DFT results

| Compound | Symmetry | Case | Method | Remark | Result | lab value |
|---|---|---|---|---|---|---|
| RbY(TeO3)2 | Pnma, no. 62 | - | DFT (r2SCAN) | - | electron Frohlich coupling 4.82; electron polaron binding 216 meV; hole Frohlich coupling 5.02; hole polaron binding 229 meV; mean longitudinal polar phonon 42 meV | - |
| MnPd5Zn4 | P4/mmm, no. 123 | - | DFT (r2SCAN) | - | shear modulus 64.7 GPa; Young's modulus 171 GPa; Poisson ratio 0.32; density 9.99 g/cm³; hydrostatic bulk modulus 157 GPa; universal anisotropy index 0.78 | - |
| YPdAuSi2 | I-4m2, no. 119 | - | DFT (r2SCAN) | - | width of hyperbolic range 0.00 eV; mean interband ε2 from 800 to 2500 nm 20 | - |
| Na(110) on Zn2SnO4(010) [spinel (110)] | - | - | r2SCAN+rVV10 | this method failed a lab check: work of separation | work of separation 2.33 J/m² | - |
| Na2Zn(SeO4)2·2H2O | P-1 | at 300 K | DFT (r2SCAN) | - | cubic forces at classical thermal displacements percent of harmonic 19; tunnelling percent of conductivity 27 | - |
| Sr3MnTi2O9 | P-3m1, no. 164 | - | r2SCAN+U | - | vibrational free energy (50 K) 62 meV/atom; vibrational free energy (100 K) 60 meV/atom; vibrational free energy (200 K) 51 meV/atom; vibrational free energy (298 K) 33 meV/atom; vibrational free energy (600 K) -57 meV/atom; vibrational free energy (1000 K) -232 meV/atom | - |
| monoclinic GaAlO3 | C2/m | O 1s core level, reference: IrO2, in space group 136 | DFT (r2SCAN) | - | binding energy from the valence band top 529.04 eV; binding energy shift -0.96 eV; initial state part of the shift -3.33 eV; screening part of the shift 2.37 eV | - |
| K2TbScTe4 | P2/m, no. 10 | - | r2SCAN+rVV10 shifted to the HSE06 gap | 4f levels left out | calculated onset above band gap 0.62 eV; onset of direct absorption at 10 per μm 2.52 eV; direct absorption at 589 nm 0.32 per μm; efficiency of an ideal solar cell 0.5 μm thick by direct absorption 13.7 % | - |
| Rb2TiHF7 | P21/m, no. 11 | - | DFT (r2SCAN) | - | field gradient Vzz (Ti) 1.83 ×10²¹ V/m²; field gradient's asymmetry (Ti) 0.13; quadrupole coupling size (Ti) 10.9 MHz; highest NQR line (Ti) 2.34 MHz; field gradient Vzz (H) 3.07 ×10²¹ V/m²; field gradient's asymmetry (H) 0.01 | - |
| Ge3AsP2 | C2/m | - | r2SCAN+rVV10 | - | rms displacement at 298 K (Ge, a) 0.113 Å; rms displacement at 298 K (Ge, b) 0.088 Å; rms displacement at 298 K (Ge, c) 0.102 Å; rms displacement at 298 K (As, a) 0.106 Å; rms displacement at 298 K (As, b) 0.092 Å; rms displacement at 298 K (As, c) 0.116 Å | - |
| CaMnSi | P4/nmm, no. 129 | - | DFT (r2SCAN) | - | largest spin moment within a sphere 3.75 μB | ordered moment 3.27 μB (powder, for Mn, neutron diffraction) |
| Ni3IrZn4 | Pmmm, no. 47 | - | DFT (r2SCAN) | - | formation energy -0.25 eV/atom | - |
| Ba2Ir3Sn5 | Ibam, no. 72 | - | DFT (r2SCAN) | - | nearest neighbours (Ir–Sn) 2.67 Å; nearest neighbours (Ba–Sn) 3.33 Å | - |
| BaTa2O3(AsO4)2 | R-3m | - | DFT (r2SCAN) | - | electron density of states mass 1.7 m_e; effective density of conduction states at 300 K 5.3e+19 per cm³; distance to the next conduction band 0.32 eV; hole mass 3.5 m_e; hole density of states mass 9.7 m_e; effective density of valence states at 300 K 7.5e+20 per cm³ | - |
| SrHgZn2F8 | I-4 | - | DFT (r2SCAN) | - | volume 13.7 Å³/atom | - |
| TiV3Sb2(PO4)6 | P1 | - | r2SCAN+U | - | elastic constant (C45) 9.0 GPa; elastic constant (C46) -0.2 GPa; elastic constant (C56) -2.3 GPa | - |